compound & space group & system & functional & remark & result & measured \\
\hline
Ho$_{6}$Ni$_{2}$Sn & Immm & - & DFT-r2SCAN & - & Ho 5d orbital occupancy per atom 2.1; occupied Ho 5d band center relative to the Fermi level -1.71 eV; Ni 3d orbital occupancy per atom 8.8; occupied Ni 3d band center relative to the Fermi level -2.17 eV; Sn 5s orbital occupancy per atom 1.4; occupied Sn 5s band center relative to the Fermi level -7.86 eV & - \\
BaCaAgAu$_{2}$ & I-4m2 & - & LDA+SOC & doubtful: it includes the strain energy of another functional's geometry & ΔE$_{f}$ -0.55 eV per atom & - \\
ordered CsPbBr$_{0.5}$Cl$_{2.5}$ & Amm2 & - & r2SCAN+rVV10 & - & energy above the convex hull 18 meV/atom; atomization energy per atom 3.34 eV per atom; theoretical density 4.37 g/cm³; formation energy with SOC -1.701 eV per atom & - \\
K2MgSn & P63/m & - & DFT-r2SCAN & - & theoretical density 2.30 g/cm³; formation energy with respect to competing phases 167 meV/atom; atomization energy per atom 1.74 eV per atom; DOS at the Fermi level 0.54 per eV per atom & - \\
beta-lead orthovanadate & - & - & DFT-r2SCAN & - & electron polaron level below the CBM 1.63 eV; electron self-trapping energy 0.63 eV & - \\
Cs$_{2}$AgYbCl$_{6}$ & Fm-3m & - & r2SCAN+rVV10 & - & Cs 5p orbital occupancy per atom 6.0; centroid of the occupied Cs 5p PDOS (E$_{VBM}$ = 0) -6.86 eV; Ag 4d orbital occupancy per atom 9.8; centroid of the occupied Ag 4d PDOS (E$_{VBM}$ = 0) -1.82 eV; Yb 5d orbital occupancy per atom 1.9; Yb 4f orbital occupancy per atom 13.2 & - \\
Ba12Cl5F19 & P-62m & - & DFT-r2SCAN & - & Ba 5p orbital occupancy per atom 5.9; centroid of the occupied Ba 5p PDOS (E$_{VBM}$ = 0) -9.15 eV; Cl 3p orbital occupancy per atom 5.8; centroid of the occupied Cl 3p PDOS (E$_{VBM}$ = 0) -0.44 eV; F 2p orbital occupancy per atom 5.8; centroid of the occupied F 2p PDOS (E$_{VBM}$ = 0) -1.56 eV & - \\
Fe(110) [Im-3m]/LaOS(111) [Cmce] interface & - & - & r2SCAN+rVV10 & this method failed a lab check: work of separation & work of separation 1.64 J m⁻² & - \\
EuPtTiTe5 & P-1 & - & DFT-r2SCAN & - & volume per atom 31.8 Å3/atom & - \\
BaSc$_{2}$F$_{8}$ & C2/m & electrons as charge carriers & r2SCAN+SOC & The electrons are so heavy that they may hop rather than move in bands, which the calculation assumes & Seebeck coefficient at 600 K and a carrier concentration of 1e+18 cm⁻³ -819 μV/K; Seebeck coefficient at 600 K and a carrier concentration of 1e+19 cm⁻³ -621 μV/K; Seebeck coefficient at 600 K and a carrier concentration of 1e+20 cm⁻³ -422 μV/K; Seebeck coefficient at 600 K and a carrier concentration of 1e+21 cm⁻³ -224 μV/K & - \\
Mg$_{2}$Ge$_{3}$S$_{3}$Se$_{2}$ & R-3m & - & DFT-PBEsol & doubtful & direction-averaged optical dielectric constant 15.39; mean long-wavelength refractive index 3.924 & - \\
SiO$_{2}$(101) [I-42d]/RbNdS$_{2}$(0001) [R-3m] interface & - & - & r2SCAN+rVV10 & - & shortest film–substrate distance 2.76 angstrom & - \\
MoPt$_{2}$Ge$_{2}$Si & Pmc2$_{1}$ & - & DFT-r2SCAN & - & modulus of elasticity in shear 86.8 GPa; Young modulus 226 GPa; Poisson ratio 0.30; theoretical density 11.7 g/cm³; bulk modulus 187 GPa; universal elastic anisotropy index 0.26 & - \\
YPt2Sn & P63/mmc & (10-10) surface, 11.7 Å film & r2SCAN+rVV10+SOC & - & E$_{vac}$ − E$_{F}$ 3.86 eV & - \\
ScSe$_{3}$ & Cmcm & - & DFT (LDA) & - & DOS within ~0.2 eV of E$_{F}$ 0.199 states/eV per atom & - \\
CaCu$_{3}$O$_{4}$ & Pm-3n & (100)-oriented surface, terminated by half a plane of CaCu$_{2}$ over CuO$_{4}$ & DFT-r2SCAN & - & E$_{vac}$ − E$_{F}$ 2.97 eV & - \\
Sc$_{4}$Nb$_{2}$N$_{3}$S$_{3}$ & C2/c & - & DFT-r2SCAN & - & average QTAIM atomic volume of Sc 9.4 Å³; average QTAIM atomic volume of Nb 13.5 Å³; average QTAIM atomic volume of N 13.1 Å³; average QTAIM atomic volume of S 21.1 Å³ & - \\
ZnGa$_{3}$Al$_{2}$ & P-1 & - & DFT-r2SCAN & - & width of the hyperbolic region 0.00 eV; mean interband ε″ (800–2500 nm) 79 & - \\
YSbCu$_{2}$Te$_{4}$ & P2/m & - & DFT-r2SCAN & - & volume per atom 28.6 Å3/atom & - \\
ordered Ca$_{3}$Mg$_{0.5}$Zn$_{0.5}$ & I4/mmm & - & DFT-r2SCAN & - & intraband plasma frequency 4.07 eV; v$_{F}$,rms 5.00 ×10⁵ m/s; ρ$_{0}$ × λ 16.1 ×10⁻¹⁶ Ω m²; lowest free-carrier plasma energy 4.00 eV; ω$_{p}$,max 4.22 eV; product of bulk resistivity and mean free path (ρ$_{0λ}$) along the optimal axis 14.8 ×10⁻¹⁶ Ω m² & - \\
diamond cubic Si & Fd-3m & Pt on Si's site next to interstitial C & DFT-HSE06 & Pt_Si–C_i can rearrange into a lower defect & complex binding energy (energy cost of separating the pair) for E$_{F}$ at the VBM 1.09 eV; complex binding energy (energy cost of separating the pair) for E$_{F}$ at the CBM 1.72 eV & - \\
chalcopyrite silver indium telluride & - & - & MS0 & - & computed largest energy gap near the Fermi level 0.284 eV; computed energy gap between occupied and unoccupied states 0.284 eV & band gap 1.03 eV \\
Fe2TiSi & Fm-3m & at 300 K & DFT-r2SCAN & - & median free path ℓ of the phonons that carry heat 55 nm; median speed of heat-carrying phonons 3.8 km/s; median phonon lifetime (heat-carrying modes) 18 ps & - \\
K$_{2}$AgSb$_{3}$O$_{9}$ & Pn-3 & nitrogen substituting for oxygen (N$_{O}$), site 24h at 0.04 0.09 0.75 & r2SCAN with HSE06 band edges & - & number of unpaired electrons in the +1 charge state 0.00; number of unpaired electrons in the 0 charge state 1; number of unpaired electrons in the -1 charge state 0.00 & - \\
Cs$_{2}$CuTaSe$_{4}$ & P2/c & - & r2SCAN+rVV10 & - & magnetic moment 0.00 Bohr magnetons per atom & - \\
Zr$_{6}$SnBi$_{2}$ & P-62m & (10-10)-oriented surface, 20.0 Å film & SOGGA & - & DOS within ~0.2 eV of E$_{F}$ 0.772 states/eV per atom & - \\
VRhPt$_{2}$ & P4/mmm & - & DFT-r2SCAN & metallic, and in good metals electrons carry most of the heat & K/G 1.92; longitudinal sound velocity v$_{L}$ 5.24 km/s; v$_{t}$ 2.90 km/s; mean acoustic wave velocity 3.24 km/s; θ$_{D}$ 396 K; amorphous limit of the lattice thermal conductivity 1.0 W/m·K & - \\
NiAs-type PtSn & P6$_{3}$/mmc & - & PBEsol+SOC & - & T$_{c}$ assuming an effective Coulomb repulsion μ* of 0.10 0.25 K; T$_{c}$ assuming an effective Coulomb repulsion μ* of 0.16 0.00 K & - \\
zirconium germanate & C222$_{1}$ & - & vdW-DF-cx & doubtful & hole effective mass (harmonic mean over directions) 2.916 m₀ & - \\
CsZnScS$_{3}$ & Cmcm & - & r2SCAN+rVV10 & - & volume per atom 24.6 Å3/atom & - \\
Cu2NiGeO4 & P2/m & at 600 K & r2SCAN+U & - & κ$_{L}$ 11 W/m·K; isotopically pure κ$_{ph}$ 11 W/m·K; lattice thermal conductivity including grain-boundary scattering (100 nm grains) 6.6 W/m·K; thermal diffusivity α (lattice only) 3.1 mm²/s; constant-volume heat capacity 3.55 MJ/(m³ K); C$_{v}$-weighted anharmonic phonon linewidth as % of frequency 3.7 & - \\
Pt$_{2}$Zn & Pnma & - & DFT-r2SCAN & - & ε$_{1}$ at 633 nm -11; imaginary part of the relative permittivity at 633 nm 27 & - \\